Formula & Symmetry & Case & measured & Functional & Remark & Result \\
\hline
EuYAuTe3 & Cmcm & - & - & r2SCAN+rVV10 & - & m*$_{h}$,a 2.8 m0; hole effective mass along c 17 m0; hole effective mass along b 33 m0 \\
Ba$_{2}$GaGeP & P2$_{1}$/m, no. 11 & - & - & r2SCAN+rVV10 & - & elastic stiffness constant C$_{44}$ 23.0 GPa; elastic stiffness constant C$_{55}$ 12.8 GPa; elastic stiffness constant C$_{66}$ 14.5 GPa; elastic stiffness constant C$_{15}$ -3.8 GPa; elastic stiffness constant C$_{25}$ -2.1 GPa; elastic stiffness constant C$_{35}$ 5.6 GPa \\
LuFe$_{4}$Ge$_{2}$ & P4$_{2}$/mnm, no. 136 & - & - & r2SCAN + spin-orbit coupling & - & anisotropy constant K -1.11 MJ/m³; E$_{MAE}$ -0.18 meV per magnetic atom; spin contribution to the magnetization 1.10 T \\
BaMg$_{3}$Zn & P6$_{3}$/mmc, no. 194 & - & - & r²SCAN & - & mean atoms-in-molecules (AIM) charge on Ba 0.92 e; mean atoms-in-molecules (AIM) charge on Mg 0.47 e; mean atoms-in-molecules (AIM) charge on Zn -2.33 e \\
Sc$_{3}$InN$_{2}$ & P6$_{3}$/mmc, no. 194 & - & - & r²SCAN & - & atomic volume 15.1 Å³ per atom \\
Na2CoCuH6 & P-3m1 & - & - & r²SCAN & - & number of electrons in occupied 3d states per Co atom 8.0; occupied Co 3d band center relative to the valence band maximum -1.80 eV; number of electrons in occupied 3d states per Cu atom 9.8; occupied Cu 3d band center relative to the valence band maximum -1.93 eV; number of electrons in occupied 1s states per H atom 1.3; occupied H 1s band center relative to the valence band maximum -4.49 eV \\
monoclinic V$_{2}$O$_{5}$(001) covered by orthorhombic Ni$_{3}$B(001) & - & - & - & r2SCAN+rVV10 & - & d$_{min}$ (film–substrate) 1.80 angstrom; interfacial dipole energy -2.12 eV \\
SrIr$_{2}$GaSi & P4/nmm, no. 129 & - & - & r²SCAN & metallic, and in good metals electrons carry most of the heat & B/G 2.33; P-wave velocity V$_{P}$ 4.68 km s⁻¹; v$_{t}$ 2.44 km s⁻¹; Debye-averaged speed of sound 2.73 km s⁻¹; Debye temperature (Θ$_{D}$) 310 K; minimum lattice thermal conductivity κ$_{min}$ 0.77 W/m-K \\
ullmannite-type BiIrTe & - & free holes & - & HSE06 + spin-orbit coupling & - & thermoelectric power at 600 K and a carrier density of 1e+18 cm⁻³ 602 μV/K; thermoelectric power at 600 K and a carrier density of 1e+19 cm⁻³ 406 μV/K; thermoelectric power at 600 K and a carrier density of 1e+20 cm⁻³ 220 μV/K; thermoelectric power at 600 K and a carrier density of 1e+21 cm⁻³ 81 μV/K \\
CdZn$_{4}$SSe$_{4}$ & Imm2, no. 44 & - & - & GGA-PBEsol & - & atomic volume 22.7 Å³ per atom \\
SrZr$_{2}$F$_{10}$ & C2/c, no. 15 & - & - & r²SCAN & - & energy above hull (E$_{hull}$) 26 meV atom⁻¹; atomisation energy per atom 5.78 eV atom⁻¹; ρ$_{calc}$ 3.97 g/cm^3 \\
Mg$_{3}$Hg$_{2}$S$_{4}$Te & Imm2, no. 44 & - & - & r²SCAN & - & formation energy -0.98 eV atom⁻¹ \\
V$_{5}$W$_{2}$Ir & I4/mmm, no. 139 & - & - & r²SCAN & - & incompressibility 259 GPa \\
Sr4Zr3O10 & I4/mmm & - & - & HSE & - & calculated direct gap E$_{g}$,dir 5.103 eV \\
K$_{3}$SiTe$_{3}$ & C2/m, no. 12 & conduction electrons & - & HSE06 + spin-orbit coupling & - & peak thermoelectric power factor per relaxation time at room temperature 6.1 ×10¹⁰ W/(m K² s); peak thermoelectric power factor per relaxation time at 600 K 15 ×10¹⁰ W/(m K² s); peak thermoelectric power factor per relaxation time at 900 K 20 ×10¹⁰ W/(m K² s) \\
Sc$_{2}$Ru$_{3}$In & Cmmm, no. 65 & point defect $\mathrm{In_{Sc}}$ (q = 0), 24-site supercell & - & GGA-PBEsol & - & mean density of states in a window of roughly ±0.4 eV centred on E$_{F}$ 0.957 states/eV per atom \\
Mn6CoRu & Cmmm & - & - & r²SCAN & - & plasma energy 2.99 eV; root-mean-square Fermi velocity 3.63 ×10⁵ m/s; interconnect figure of merit ρλ 21.7 ×10⁻¹⁶ Ω m²; lowest free-carrier plasma energy 2.76 eV; ω$_{p}$,max 3.18 eV; resistivity–mean free path product along the best axis 19.4 ×10⁻¹⁶ Ω m² \\
La$_{3}$CuO$_{6}$ & P2/m, no. 10 & - & - & MS-PBEl & - & atomic volume 15.1 Å³ per atom \\
MgCo$_{2}$V$_{2}$O$_{8}$ & Pm, no. 6 & - & - & r2SCAN+U & - & number of electrons in occupied 3d states per Co atom 7.1; occupied Co 3d band center relative to the valence band maximum -2.53 eV; number of electrons in occupied 3d states per V atom 2.9; occupied V 3d band center relative to the valence band maximum -3.87 eV; number of electrons in occupied 2p states per O atom 5.0; occupied O 2p band center relative to the valence band maximum -3.14 eV \\
Sn$_{6}$Si$_{3}$Ge & Imm2, no. 44 & - & - & GGA-PBEsol & - & calculated energy gap 0.00 eV \\
PtSi$_{2}$ (110) & Pnnm, no. 58 & 12.3 Å thick layer & - & r²SCAN & - & mean density of states in a window of roughly ±0.2 eV centred on E$_{F}$ 0.279 states/eV per atom \\
V$_{2}$Co$_{2}$Pd & P4/mbm, no. 127 & - & - & r²SCAN & - & main component V$_{zz}$ of the EFG tensor at V 2.49 ×10²¹ V/m²; EFG asymmetry (V) 0.67; unsigned quadrupole coupling constant (QCC) of V 3.13 MHz; highest-frequency V NQR line 0.638 MHz; main component V$_{zz}$ of the EFG tensor at Co 4.27 ×10²¹ V/m²; EFG asymmetry (Co) 0.42 \\
CaAsP & Cc, no. 9 & - & - & r2SCAN shifted to the HSE06 gap & - & calculated blueshift of the absorption onset from the bandgap 0.24 eV; photon energy hν at the 10 per micron onset of direct absorption 1.82 eV; direct-transition absorption coefficient α(589 nm) 14 per μm; ideal solar conversion efficiency of a 0.5 micron thick PV cell without phonon-assisted absorption 24.5 % \\
Y$_{3}$AgSiS$_{7}$ & P6$_{3}$, no. 173 & 300 K & - & r²SCAN & - & intragranular κ$_{lat}$ along the a axis (grain size 100 nm) 0.99 W/m-K; lattice contribution to the thermal conductivity along b within one grain of size 100 nm 0.99 W/m-K; κ$_{L}$ along c in a single 100 nm grain 2.3 W/m-K \\
Ta2W4Mo & R-3m & - & - & SCAN+rVV10 & - & mean density of states in a window of roughly ±0.2 eV centred on E$_{F}$ 0.384 states/eV per atom \\
PuOI & P4/nmm, no. 129 & - & - & HISS & - & largest single-site spin moment (m$_{max}$) 4.434 μB \\
Sr$_{2}$V$_{2}$O$_{7}$ & C2/m, no. 12 & point defect $\mathrm{Va_{Sr}}$, at the defect's most favorable μ limit & - & r2SCAN with HSE06 band edges & - & formation energy (E$_{F}$ = E$_{g}$/2) 2.24 eV \\
MoPt2-type VPt$_{2}$ & - & - & formation enthalpy = -111.6 kJ/mol (direct synthesis calorimetry at 1473 K) & revTPSS & - & formation energy -0.56 eV atom⁻¹ \\
Cs$_{2}$CaCd$_{2}$Te$_{4}$ & C2/m, no. 12 & - & - & GGA-PBEsol & without LO-TO splitting & highest-frequency Γ mode without LO–TO splitting 189 cm⁻¹ \\
CsPbI$_{3}$ & Cmcm, no. 63 & - & - & evGW@r2SCAN & - & calculated energy gap 3.99 eV \\
MnAsS$_{4}$ & C2/m, no. 12 & - & - & r2SCAN+rVV10 & - & exfoliation energy 19.1 meV/Å^2; per-atom exfoliation energy 64 meV atom⁻¹; monolayer DOS at E$_{F}$ 0.15 per eV per atom; monolayer work function 5.70 eV; monolayer total magnetic moment 2.25 μB per formula unit \\
BiOS & I4/mmm, no. 139 & - & - & r2SCAN + spin-orbit coupling & The undoped crystal's own electrons and holes change the coefficient by 10 μV/K or more up to 10¹⁹ per cm³ at 600 K and up to 10²⁰ at 900 K, and the second set's often at heavier doping and lower temperature too. Those values hang on the gap, and on giving electrons and holes the same relaxation time. r2SCAN usually makes a gap too narrow. HSE06 gives these bands a gap of 0.92 eV & intrinsic carrier concentration n$_{i}$ at room temperature 2.8e+15 per cm³; intrinsic carrier concentration n$_{i}$ at T = 600 K 9.9e+17 per cm³; intrinsic carrier concentration n$_{i}$ at T = 900 K 8.5e+18 per cm³ \\